{"formula": "rock-salt PbSe", "sg": "Fm-3m", "case": "(100) surface", "xc": "HSE06, as a correction to r2SCAN+rVV10", "surface IP_HSE06 [eV]": 4.50, "depth of the HSE06 conduction band edge below the vacuum level at the most stable surface [eV]": 3.75, "expt.": "PbSe (Fm-3m): surface electron affinity = 4.2 eV"}
{"formula": "AlGaLiSc", "sg": "Pmmm", "xc": "AM05", "computed bandgap energy [eV]": 0.00}
{"formula": "C3NRe6W", "sg": "P63mc", "xc": "DFT (r2SCAN)", "V/N [A^3/atom]": 11.3}
{"formula": "Cl6CsGaHf", "sg": "P-31c", "xc": "hybrid DFT (HSE06)", "computed direct band gap [eV]": 4.29, "computed Eg^SOC [eV]": 4.17, "computed lowest direct bandgap including spin-orbit interaction [eV]": 4.22}
{"formula": "amorphous Sn0.63In0.37O1.815", "xc": "r2SCAN+rVV10", "remark": "a learned potential made the glass", "harmonic cV at 100 K [J g⁻¹ K⁻¹]": 0.157, "harmonic cV at 150 K [J g⁻¹ K⁻¹]": 0.233, "harmonic cV at 200 K [J g⁻¹ K⁻¹]": 0.292, "harmonic cV at 250 K [J g⁻¹ K⁻¹]": 0.335, "harmonic cV at 300 K [J g⁻¹ K⁻¹]": 0.367, "harmonic cV at 400 K [J g⁻¹ K⁻¹]": 0.408}
{"formula": "Ca3Ga9Ru2", "sg": "Immm", "xc": "DFT (r2SCAN)", "imaginary part of the dielectric constant due to interband transitions at 3 eV": 15, "imaginary part of the dielectric constant due to interband transitions at 5 eV": 9.7}
{"formula": "CoNiSe4", "sg": "P2/m", "xc": "r2SCAN+rVV10", "C44 [GPa]": 40.3, "C55 [GPa]": 13.0, "C66 [GPa]": 17.6, "C15 [GPa]": 2.3, "C25 [GPa]": -5.6, "C35 [GPa]": 11.1}
{"formula": "Ti4CuAu3", "sg": "P4mm", "xc": "DFT (r2SCAN)", "computed Eg^SOC [eV]": 0.00}
{"formula": "C13H16N2O3", "sg": "P-1", "xc": "r2SCAN+rVV10 shifted to the HSE06 gap", "optical absorption edge at 1 μm⁻¹ (direct transitions only) [eV]": 4.10, "computed absorption threshold measured from the band-gap energy [eV]": 0.05, "optical absorption edge at 10 μm⁻¹ (direct transitions only) [eV]": 4.24, "α_direct at λ = 589 nm [per μm]": 0.00, "photovoltaic efficiency limit of a 0.5 μm film from direct optical transitions [%]": 0.0}
{"formula": "BHf4In2N", "sg": "P-3m1", "xc": "DFT (r2SCAN)", "incompressibility [GPa]": 130}
{"formula": "BaNd2S4", "sg": "Pnma", "xc": "hybrid DFT (HSE06)", "remark": "4f levels left out", "computed bandgap energy [eV]": 2.46}
{"formula": "zinc blende indium arsenide", "sg": "F-43m", "xc": "HSE06+D3", "computed direct band gap [eV]": 0.60, "computed Eg^SOC [eV]": 0.47, "density [g/cc]": 5.76, "energy above the convex hull of competing phases [meV atom⁻¹]": -219, "expt.": "band gap = 0.36 eV (zincblende, 298 K), band gap = 0.36 eV, density = 5.66 g/cm³ (sphalerite)"}
{"formula": "AgK2PS4", "sg": "P-1", "xc": "r2SCAN+rVV10", "hole effective mass at 12° from the b axis [mₑ]": 0.88, "hole mass 22° off the bc-plane normal [mₑ]": 2.1, "hole effective mass at 2° from the c* axis [mₑ]": 4.5}
{"formula": "Ag5VO4F2", "sg": "Amm2", "case": "electrons", "xc": "HSE06 with spin–orbit coupling", "peak thermoelectric power factor per relaxation time at 300 K [×10¹⁰ W/(m K² s)]": 5.2, "peak thermoelectric power factor per relaxation time at 600 K [×10¹⁰ W/(m K² s)]": 14, "peak thermoelectric power factor per relaxation time at 900 K [×10¹⁰ W/(m K² s)]": 25}
{"formula": "C4H6BF4LiO2", "sg": "P212121", "xc": "r2SCAN+rVV10", "effective mass of holes in the a direction [mₑ]": 50}
{"formula": "monoclinic calcium gallate", "case": "native Ga interstitial", "xc": "r2SCAN with HSE06 band edges", "remark": "further charges may be stable", "charge-state transition level (3+/1+) referenced to the VBM [eV]": 2.95, "charge-state transition level (3+/1+) under the CBM [eV]": 1.93}
{"formula": "Ni7GeSb2P2", "sg": "I4/mmm", "xc": "DFT (r2SCAN)", "plasma energy [eV]": 4.10, "root-mean-square Fermi velocity [×10⁵ m/s]": 4.60, "ρ0 × λ [×10⁻¹⁶ Ω m²]": 16.3, "minimum plasma energy ħω_p [eV]": 1.23, "largest intraband plasma frequency [eV]": 4.95, "ρ × λ (best axis) [×10⁻¹⁶ Ω m²]": 11.4}
{"formula": "Au5Cu4Ga", "sg": "P4/mmm", "xc": "DFT (r2SCAN)", "plasma energy [eV]": 7.75, "root-mean-square Fermi velocity [×10⁵ m/s]": 10.8, "ρ0 × λ [×10⁻¹⁶ Ω m²]": 9.19, "minimum plasma energy ħω_p [eV]": 7.47, "largest intraband plasma frequency [eV]": 7.89, "ρ × λ (best axis) [×10⁻¹⁶ Ω m²]": 8.69}
{"formula": "LaPd4Sn12", "sg": "Im-3", "xc": "DFT (r2SCAN)", "density [g/cc]": 7.83, "energy above the convex hull of competing phases [meV atom⁻¹]": 33, "atomization energy per atom [eV per atom]": 3.85, "DOS at EF [per eV per atom]": 0.47}
{"formula": "In3Se", "sg": "Imm2", "xc": "r2SCAN+rVV10", "V/N [A^3/atom]": 26.6}
{"formula": "CGaZr3", "sg": "Pm-3m", "xc": "DFT-PBEsol", "V/N [A^3/atom]": 17.8}
{"formula": "V6N2O", "sg": "P-31m", "xc": "DFT-PBEsol", "lowest optical phonon frequency at Γ (imaginary shown as negative) [cm⁻¹]": 197.4, "300 K lattice-scattering resistivity in the basal plane [μΩ cm]": 21.80, "ρph(300 K) along c [μΩ cm]": 17.53, "electron-phonon coupling parameter": 0.440, "electron MFP at 300 K [nm]": 4.384}
{"formula": "Co2Pd3Pt4", "sg": "C2/m", "xc": "PBEsol+DMFT", "highest long-lived on-site d-electron moment in the paramagnetic (PM) phase [μB]": 1.684, "maximum instantaneous local moment of a d shell [μB]": 1.942, "quasiparticle mass renormalization": 2.914}
{"formula": "NiSe4Y5", "sg": "I4/m", "xc": "hybrid DFT (HSE06)", "computed bandgap energy [eV]": 0.00}
{"formula": "CCa4N4", "sg": "Pnma", "case": "Li at an interstitial site", "xc": "r2SCAN with HSE06 band edges", "number of unpaired electrons (q = +1)": 0.00, "number of unpaired electrons (q = 0)": 1}
{"formula": "YCu6Ga6", "sg": "Immm", "xc": "DFT (r2SCAN)", "4d-projected electron count per Y site in the occupied bands": 2.5, "barycentre of the filled part of the Y 4d band referenced to the Fermi energy [eV]": -2.72, "3d-projected electron count per Cu site in the occupied bands": 9.7, "barycentre of the filled part of the Cu 3d band referenced to the Fermi energy [eV]": -3.58, "4s-projected electron count per Ga site in the occupied bands": 1.2, "barycentre of the filled part of the Ga 4s band referenced to the Fermi energy [eV]": -6.73}
{"formula": "AuAg", "sg": "I41/amd", "xc": "PBEsol+D3(BJ)", "DOS within ~0.2 eV of EF [states/eV per atom]": 0.271, "average vF [10⁵ m/s]": 11.99}
{"formula": "Cd2SSe2TeZn2", "sg": "Cm", "xc": "DD-r2SCANH", "computed bandgap energy [eV]": 1.75}
{"formula": "Cu2HgSnTeSe3", "sg": "Cm", "xc": "HSE06 with spin–orbit coupling", "minimum electron effective mass m*e,min over all directions [mₑ]": 0.054, "largest principal electron effective mass [mₑ]": 0.060, "n-type DOS effective mass [mₑ]": 0.045, "effective conduction band density of states (300 K) [cm^-3]": 2.4e+17, "hole mass [mₑ]": 0.53, "hole effective mass along the lightest direction [mₑ]": 0.33}
{"formula": "Fe3NiPd4", "sg": "I4/mmm", "xc": "DFT-PBEsol", "net magnetic moment μ [Bohr magnetons per atom]": 1.37}
{"formula": "Al2Hf6Pt", "sg": "P-62m", "xc": "WC", "DOS within ~0.2 eV of EF [states/eV per atom]": 0.878}
{"formula": "Cu4Sc3Si4", "sg": "Immm", "xc": "DFT (r2SCAN)", "shear modulus [GPa]": 89.2, "modulus of elasticity [GPa]": 217, "Poisson's ratio": 0.22, "density [g/cc]": 5.08, "incompressibility K [GPa]": 129, "universal elastic anisotropy (AU)": 0.07}